* KMn2O5 in P-1: GGA-PBE site magnetic moment (max.) 2.67 μB, magnetization 0.11 T, modulus of the electron spin polarization P(EF) 77 %, lowest energy among non-FM spin configurations, referenced to FM -49 meV per magnetic atom
* CuMnBaAs2 in Cccm, #66: r²SCAN (remark: the magnetic order is undecided) site magnetic moment (max.) 3.72 μB, magnetization 0.00 T, modulus of the electron spin polarization P(EF) 0.0 %, lowest energy among non-FM spin configurations, referenced to FM -1 meV per magnetic atom
* botallackite (Cu2O3H3Cl): r2SCAN+rVV10 site magnetic moment (max.) 0.69 μB, magnetization 0.00 T, lowest energy among non-FM spin configurations, referenced to FM -8 meV per magnetic atom
* NiSc4As in I422, #97: GGA-PBE site magnetic moment (max.) 0.14 μB, magnetization 0.12 T, modulus of the electron spin polarization P(EF) 27 %, lowest energy among non-FM spin configurations, referenced to FM 1 meV per magnetic atom
* NiFeO4H2 in P1, #1: r2SCAN+rVV10 site magnetic moment (max.) 2.94 μB, magnetization 0.00 T, lowest energy among non-FM spin configurations, referenced to FM -128 meV per magnetic atom
* ScNiF6 in C2, #5: r2SCAN+U site magnetic moment (max.) 0.92 μB, magnetization 0.12 T, lowest energy among non-FM spin configurations, referenced to FM 1 meV per magnetic atom
* hexagonal MnPtGa in P63/mmc: r²SCAN site magnetic moment (max.) 4.03 μB, magnetization 1.05 T, modulus of the electron spin polarization P(EF) 2 %; vs experimental value: saturation moment per atom 1.05 μB (Ni2In type, powder, magnetometry)
* TiCuTlF7 in P21, #4: r2SCAN+U site magnetic moment (max.) 0.71 μB, magnetization 0.00 T, lowest energy among non-FM spin configurations, referenced to FM -111 meV per magnetic atom